First-principles data

Within r2SCAN, Y7ZnZr8N16 in No. 2 is found to have a volume of 13.0 Å³/atom.
ZrTiTa2Mo6 in No. 38 was studied in EAM (force field), where its volume equals 16.7 Å³/atom.
Within r2SCAN, Ni2RhCu in No. 123 is found to have a volume of 11.7 Å³/atom.
GeSn2S4Se2 in C2/m was studied in HSE06+D3, where its volume equals 23.5 Å³/atom.
SnWO4 in No. 65 was studied in r2SCAN, where its volume equals 11.8 Å³/atom. As measured, SnWO4 (Pnna) has a volume of 13.65 Å³/atom (diffraction).
GeP in No. 166 was studied in r²SCAN+D3(BJ), where its volume equals 21.6 Å³/atom. In experiments on GeP (C2/m), the volume is 20.75 Å³/atom (90 K, diffraction).
hexagonal Na3P in P63/mmc was studied in HSE06, where its volume equals 23.0 Å³/atom. Measurements on it find a volume of 23.32 Å³/atom (165 K, diffraction).
HfZr2Ni2Pd2As4 in No. 6 was studied in r2SCAN, where its volume equals 17.1 Å³/atom.
Within r2SCAN, Zr3Rh2Au3 in No. 189 is found to have a volume of 18.4 Å³/atom.
CdPb4S5 in No. 139 was studied in MACE-MPA-0 (machine-learned potential), where its volume equals 26.3 Å³/atom.
CaLa2NbO6 in No. 148 was studied in r2SCAN, where its volume equals 14.2 Å³/atom.
MoTeSe in No. 160 was studied in vdW-DF-cx, where its volume equals 22.2 Å³/atom.
BaTi(AsO4)2 in C2/m was studied in r2SCAN, where its volume equals 14.8 Å³/atom.
Cr4Zn2CN in No. 164 was studied in HSE06, where its volume equals 10.7 Å³/atom.
Na3GdBr6 in No. 14 was studied in r²SCAN+rVV10, where its volume equals 28.9 Å³/atom.
HfGeO4 in C2/m was studied in r2SCAN, where its volume equals 12.8 Å³/atom. Experiment gives HfGeO4 (I41/a) a volume of 10.34 Å³/atom (diffraction).
BaAgO4 in P-1 was studied in r2SCAN, where its volume equals 15.8 Å³/atom.
ScZn2Ga2 in No. 139 was studied in MACE-MPA-0 (machine-learned potential), where its volume equals 17.4 Å³/atom.
Within rev-vdW-DF2, Se2Br in C2/m is found to have a volume of 27.9 Å³/atom.
FrAsP2O8 in No. 147 was studied in r2SCAN, where its volume equals 14.9 Å³/atom.
Ba2SrNSb in No. 123 was studied in HSE06, where its volume equals 31.6 Å³/atom.
Within r2SCAN, CsZnF4 in C2/c is found to have a volume of 16.3 Å³/atom.
Within r2SCAN, Ni14RhCu in Amm2 is found to have a volume of 10.9 Å³/atom.
Within HSE06, SrCaRu4Ga10 in No. 12 is found to have a volume of 18.3 Å³/atom.